When Cd on Na's site in Na6CdCl8 [Fm-3m] (in the growth that favours it most) is calculated with r2SCAN with HSE06 band edges, the defect formation enthalpy with the Fermi energy at midgap is -0.20 eV.
We ran r2SCAN on ZrPd9Sn2 [P4/mmm] and found that its incompressibility is 172 GPa.
When a neutral vacant vanadium site (site 3 of 3) in V3Cr3Mn2 [Pmmm] (32-atom cell) is calculated with rev-vdW-DF2, the near-Fermi-level density of states (DOS, window half-width ≈ 0.4 eV) is 0.784 states/eV per atom.
When CaPd2F6 [C2/c] is calculated with r2SCAN shifted to the HSE06 gap, the calculated absorption onset energy minus bandgap is 0.03 eV, the direct absorption onset at α = 10 μm⁻¹ is 3.16 eV, the α_direct at λ = 589 nm is 0.00 per μm and the ideal solar cell efficiency for a 0.5 μm thick absorber with direct absorption only is 7.2 %.
When Al4NP2As [P-4m2] is calculated with r2SCAN (remark: doubtful), the hole effective mass m_h* harmonically averaged over directions is 0.354 m0.
When CsYFe2Cl8 [P-1] is calculated with r2SCAN+U+rVV10 shifted to the HSE06 gap, the zero-frequency electronic refractive index is 1.76, the electronic dielectric constant is 3.11, the refractive index at a wavelength of 589 nm is 1.80, the long-wavelength birefringence is 0.026, the birefringence (λ = 589 nm) is 0.031 and the Abbe's number is 33.
When Na2Lu2B2TeO10 [P21/c] is calculated with HSE06, the electronic dielectric constant is 3.09, the index of refraction (n) is 1.76, the optical anisotropy Δn is 0.022, the below-bandgap Fresnel reflectance is 0.076 and the electronic part of the polarisability (α_el) is 19.4 Å³ per formula unit.
We ran r2SCAN on SrBiO3 [P21/c] and found that its slope of the CB edge energy vs. temperature at T = 300 K in a fixed cell is -0.18 meV/K, its fixed-lattice zero-point renormalisation of the conduction band edge is -110 meV and its fixed-lattice ΔE_CBM(300 K) is -132 meV.
We ran r2SCAN+rVV10 with HSE06 band edges on a P substitutional on S in KLaS2 [R-3m] and found that its (0/-) acceptor level above the valence band is 1.75 eV and its (0/-) acceptor level below the conduction band is 1.74 eV.
When Zn2InAl3O8 [Cm] is calculated with MACE-MPA-0 (machine-learned potential), the lowest Γ-point phonon frequency excluding acoustic modes (imaginary reported as negative) is 96.93 1/cm.
When a vacant Se site in Cd3ZnSe4 [P-43m] is calculated with DD-RSH-CAM, the (2+/0) transition level above the valence band is 1.35 eV and the (2+/0) transition level below the conduction band is 0.87 eV.
We ran r2SCAN on LiAlSn2F12 [R-3] and found that its ρ is 4.24 g/cm3, its decomposition energy ΔE_d (compound minus competing phases) is 7 meV atom⁻¹ and its cohesive energy E_c is 4.43 eV/atom.
We ran r2SCAN+rVV10 on Ba2PdBi2 [C2/m] and found that its real part of the dielectric function at 633 nm is 9.1 and its imaginary permittivity ε″ at 633 nm is 11.
We ran r2SCAN shifted to the HSE06 gap on SrF2 [Pnma] and found that its zero-frequency electronic refractive index is 1.50, its electronic dielectric constant is 2.26, its refractive index at a wavelength of 589 nm is 1.51, its long-wavelength birefringence is 0.003, its birefringence (λ = 589 nm) is 0.003 and its Abbe's number is 110. Experimentally, it has a refractive index of 1.482 (at 589 nm, cation coordination 9, mean if anisotropic). Experimentally, SrF2 (Fm-3m) has an electronic permittivity of 2.07 (on a single crystal).
We ran r2SCAN+rVV10 on AuRuTe4 [P2/m] and found that its Au 5d PDOS per atom integrated over occupied states is 9.5, its E_F-referenced center of mass of the occupied Au 5d partial DOS is -4.82 eV, its Ru 4d PDOS per atom integrated over occupied states is 7.5, its E_F-referenced center of mass of the occupied Ru 4d partial DOS is -2.00 eV, its Te 5s PDOS per atom integrated over occupied states is 1.9 and its E_F-referenced center of mass of the occupied Te 5s partial DOS is -11.48 eV.
We ran the study of adsorption in HSE06+D4 (starting from r2SCAN+rVV10's structures) on the (0001) facet of AgCuReCl6 [R-3] and found that its CO adsorption energy (HSE06+D4) is -0.56 eV.
We ran r2SCAN and r2SCAN+rVV10 on ZnGeSe2 [P3m1] and found that its ε(0) is 23.6.
We ran HSE06+D3(BJ) on C6H14AgN4O12 [P-1] (+1% biaxial strain in the (001) plane) (remark: doubtful: the average over energy may be far from the value at the Fermi level itself, and can even change the other way) and found that its near-Fermi-level density of states (DOS, window half-width ≈ 0.4 eV) is 0.076 states/eV per atom.
When double perovskite La2ZnTiO6 is calculated with HSE06, the electronic dielectric constant is 4.72, the index of refraction (n) is 2.17, the optical anisotropy Δn is 0.029, the below-bandgap Fresnel reflectance is 0.137 and the electronic part of the polarisability (α_el) is 16.3 Å³ per formula unit.
When Mn2ZrGe2 [I4/mmm] is calculated with r2SCAN, the calculated band gap is 0.00 eV.
We ran r2SCAN on PtCu [P4/mmm] and found that its minimum platinum–copper bond distance d_min is 2.64 Å.
When NH4InBr3 [P-1] is calculated with r2SCAN+rVV10, the E_above_hull is 24 meV atom⁻¹, the cohesive energy E_c is 3.04 eV/atom and the ρ is 3.32 g/cm3.
We ran r2SCAN on ZrTaAg [P4/nmm] and found that its calculated band gap is 0.00 eV.
When γ-NaAsSe2 [Pc] is calculated with HSE06, the calculated band gap is 1.80 eV. Experiment gives it a band gap of 1.87 eV (gamma, monoclinic Pc, powder, 300 K, diffuse reflectance).